alpha-GeTe (R3m): calculated and measured properties

### Lattice thermal conductivity at 300 K
| source | value | notes |
|---|---|---|
| PET-OMAD-S (machine-learned potential) | 5.888 W/(m K) | calculated |
| r2SCAN+rVV10 | 4 W/(m K) | calculated |
| Boltzmann equation in the hybrid HSE06, by the Boltzmann equation in HSE06 | 4.24 W/(m K) | calculated |
| PET-MAD-S 1.6 (machine-learned potential) | 4.054 W/(m K) | calculated |
| GGA-PBEsol | 4.087 W/(m K) | calculated |
| r²SCAN | 3.365 W/(m K) | calculated |
| Boltzmann equation in PET-MAD, on a structure that the potential relaxed and DFT didn't, by the Boltzmann equation in a learned potential | 4.2 W/(m K) | calculated |
| Boltzmann equation in r2SCAN+rVV10 | 3.96 W/(m K) | calculated |
| experiment | 7 W/(m K) | thermal conductivity, 300 K |

### Electronic dielectric constant
| source | value | notes |
|---|---|---|
| r²SCAN | 37.4 | calculated |
| HSE | 31.9 | calculated |
| HSE06, on the structure from r2SCAN+rVV10 | 31.78 | calculated |
| an independent-particle absorption spectrum (r2SCAN, shifted to HSE06's gap), by independent particles | 33.98 | calculated |
| r2SCAN+rVV10 shifted to the HSE06 gap | 33.3 | calculated |
| r2SCAN with independent particles and optB86b-vdW's gap | 40.12 | calculated |
| r2SCAN+rVV10 with independent particles and G0W0's gap | 33.27 | calculated |
| r2SCAN+rVV10 and r2SCAN | 37.41 | calculated |
| r2SCAN+rVV10 with independent particles and r2SCAN+rVV10's gap | 37.68 | calculated |
| r2SCAN and r2SCAN+rVV10 | 37.4 | calculated |
| experiment | 36 | 295 K |
| experiment | 35 | 2e+20 carriers per cm³ |

### Heat capacity at 300 K
| source | value | notes |
|---|---|---|
| r2SCAN+rVV10 | 49.4 J/(K mol GeTe) | calculated |
| PBEsol, quasi-harmonic to first order, at constant pressure, with the electrons' part, if any | 49.4 J/(K mol GeTe) | calculated |
| r2SCAN+rVV10, quasi-harmonic to first order, at constant pressure, with the electrons' part, if any | 49.2 J/(K mol GeTe) | calculated |
| PET-OMAD-S (machine-learned potential) | 49.22 J/(K mol GeTe) | calculated |
| GGA-PBEsol | 49.44 J/(K mol GeTe) | calculated |
| experiment | 52.51 J/(mol K) | heat capacity, 298 K |

### Lattice constant a
| source | value | notes |
|---|---|---|
| SCAN | 4.18 Å | calculated |
| r²SCAN | 4.187 Å | calculated |
| LAK | 4.195 Å | calculated |
| AM05 | 4.164 Å | calculated |
| vdW-DF3-opt2 | 4.205 Å | calculated |
| PBE0 | 4.173 Å | calculated |
| GGA-PBE | 4.22 Å | calculated |
| vdW-DF2 | 4.362 Å | calculated |
| r2SCAN+rVV10 | 4.172 Å | calculated |
| RPBE | 4.259 Å | calculated |
| GGA-PBEsol | 4.161 Å | calculated |
| DFT-LDA | 4.131 Å | calculated |
| HSE | 4.177 Å | calculated |
| vdW-DF-cx | 4.179 Å | calculated |
| experiment | 4.17 Å | rhombohedral |
| experiment | 4.19 Å | rhombohedrally distorted NaCl type |
| experiment | 4.164 Å | rhombohedral, 298 K, hexagonal axes |
| experiment | 4.163 Å | powder X-ray diffraction |

### Band gap
| source | value | notes |
|---|---|---|
| LAK | 0.47 eV | calculated |
| HSE06 with spin-orbit coupling | 0.60 eV | calculated |
| HSE | 0.75 eV | calculated |
| optPBE-vdW | 0.64 eV | calculated |
| GW (G₀W₀@PBEsol) | 0.45 eV | calculated |
| r²SCAN | 0.58 eV | calculated |
| r2SCAN0 | 1.28 eV | calculated |
| rVV10 | 0.64 eV | calculated |
| DFT-LDA | 0.38 eV | calculated |
| optB88-vdW | 0.62 eV | calculated |
| GW (G₀W₀@PBE) | 0.45 eV | calculated |
| PW91+SOC | 0.31 eV | calculated |
| GW (G₀W₀@r2SCAN) | 0.72 eV | calculated |
| PBE0 | 1.23 eV | calculated |
| experiment | 0.8 eV | optical gap, crystalline, approximate absorption edge, probably Burstein-shifted above the true gap |